DFT results

According to PET-OMat-S (machine-learned potential), beryllium zinc selenide (Be3ZnSe4) (P-43m) (pressurized to 5 GPa) has a softest optical mode frequency at q = 0 (negative if unstable) of 94.56 cm-1.
According to r²SCAN, PdH (Pbam) has a net magnetization of 0.00 μB/atom.
According to r²SCAN, lead actinium gallium oxide (PbAc3Ga5O14) (P321) (T/K = 300) has a median MFP of heat-carrying phonons of 7.5 nm, a κ-weighted median phonon speed of 1.9 km s⁻¹ and a κ-weighted median phonon relaxation time of 3.4 ps.
At the r2SCAN+rVV10 with HSE06 band edges level, interstitial Na in potassium sodium telluride (KNaTe) (Pnma) (growth conditions giving the lowest defect formation energy) shows a formation energy at the VBM for charge state +1 of -1.33 eV and a formation energy at the VBM for charge state 0 of 1.51 eV.
At the r²SCAN level, Zr2TaIn (P4/mmm) shows a reflection dip wavelength λ_dip of 550 nm and a reflectance at the dip of 47 %.
At the PBEsol+DMFT level, hafnium molybdenum chromium nitride (HfMo2CrN4) (P3m1) shows a largest long-lived d-shell local moment in the paramagnetic state of 2.376 μ_B and a largest equal-time local magnetic moment of any d shell of 2.739 μ_B.
At the r²SCAN level, amorphous Zr58Cu42 (remark: a learned potential made the glass) shows a volumetric mass density of 7.211 g/cm³, an average CN of 12.19, an average distance between bonded atoms of 2.960 angstrom and an energy of formation of -0.025 eV per atom.
At the r²SCAN level, ordered MgGa3.75Al0.25 (P4/mmm) shows an ε1 at 633 nm of -50 and an imaginary part of the dielectric constant at a wavelength of 633 nm of 21.
At the r²SCAN level, Sr6Ag2S (P21/c) shows a volume per atom of 39.0 Å³/atom.
At the HSE level, a Si substitutional on Hf next to a N substitutional on O in monoclinic HfO2 (remark: some electrons of N_O–Si_Hf(-3) may be the host's own; shallow levels aren't counted) shows a lowest charge at which the defect is stable of -3 e.
At the r2SCAN+rVV10 level, barium calcium bismuth fluoride (Ba2Ca4Bi3F2) (I4/mmm) shows a theoretical energy gap including spin-orbit interaction of 0.00 eV.
At the r²SCAN level, C6CoN6NaRb2 (P21/c) shows a modulus of elasticity in shear of 8.3 GPa, a Young's modulus of elasticity of 21.9 GPa, a Poisson's ratio σ of 0.33, a ρ_calc of 2.36 g/cm³, a bulk modulus under hydrostatic loading of 20.9 GPa and a Ranganathan–Ostoja-Starzewski anisotropy index of 0.62.
According to r²SCAN, Y2Cu2O2SeS (P4mm) has an energy above the hull (EAH) of 42 meV/atom, a crystal binding energy relative to isolated atoms of 5.61 eV per atom and a ρ_calc of 5.90 g/cm³.
At the r²SCAN level, Ga2Al2GeO8 (C2/m) (at 300 K) shows a phonon frequency below which 50% of the heat is carried for a grain size of 100 nm of 139 cm-1 and a phonon frequency below which 90% of the heat is carried for a grain size of 100 nm of 302 cm-1.
At the r2SCAN+rVV10 level, Rb2SrI3Br (Immm) shows an absolute value of the nuclear quadrupole coupling constant of strontium of 15.7 MHz, a max. NQR freq. (Sr) of 2.49 MHz, an EFG Vzz (Br) of -4.06 ×10²¹ V/m², an EFG asymmetry parameter η at the Br site of 0.36, an absolute value of the nuclear quadrupole coupling constant of bromine of 30.3 MHz and a max. NQR freq. (Br) of 15.5 MHz.
At the r2SCAN+rVV10 level, C7H5F2NO (P21/c) shows an EFG Vzz (O) of -13.7 ×10²¹ V/m², an EFG asymmetry parameter η at the O site of 0.50, an absolute value of the nuclear quadrupole coupling constant of oxygen of 8.48 MHz, a max. NQR freq. (O) of 2.44 MHz, an EFG Vzz (N) of -6.10 ×10²¹ V/m² and an EFG asymmetry parameter η at the N site of 0.34.
At the GGA-PBEsol level, the (100) surface of intermetallic TiPt8 (I4/mmm) (slab thickness = 16.6 Å) shows a surface energy of 2.52 J m-2.
According to an estimate of Ce³⁺'s light (PBEsol ΔSCF and a learned potential's force constants, scaled to measurement), ordered CsSr0.5Ca0.5Br3 (P21/c) has an estimated Eem (Ce³⁺, 5d→4f) of 3.51 eV.
At the r²SCAN level, intermetallic TbHg3 (P63/mmc) (remark: 4f levels left out) shows a theoretical bandgap energy of 0.00 eV.
According to r²SCAN, intermetallic Ag5Zn (P4/mmm) has an unscreened Drude ħω_p of 8.60 eV, a −ε1/ε2 at 633 nm of 6.7, a total solar absorptance of an opaque surface of 10 %, a daylight transmission at 10 nm thickness of 50 %, a hyperbolic spectral bandwidth Δ(ħω) of 0.00 eV and an average interband ε₂ between 800 and 2500 nm of 18.
At the HSE level, Ra2Ca2Sb2O (I4/mmm) shows a theoretical bandgap energy of 1.00 eV.
At the r²SCAN level, Nb3W5 (Im-3m) shows a mean Bader atomic volume of niobium of 13.9 Å³ and a mean Bader atomic volume of tungsten of 18.1 Å³.
At the r2SCAN+rVV10 level, a film of orthorhombic RuAs2 (010) on trigonal La2O3 (0001) shows a work per unit area to separate the interface into two free surfaces of 0.56 J m-2, a shortest interfacial contact distance of 1.79 angstrom and an interfacial dipole energy of 1.50 eV.
According to r2SCAN+rVV10 with HSE06 band edges, antisite Sb on the Ga sublattice in gallium aluminum antimonide (GaAl2Sb3) (Cc) (remark: further charges may be stable) has a number of unpaired electrons in the +2 charge state of 0.00, a number of unpaired electrons in the +1 charge state of 1 and a number of unpaired electrons in the 0 charge state of 0.00.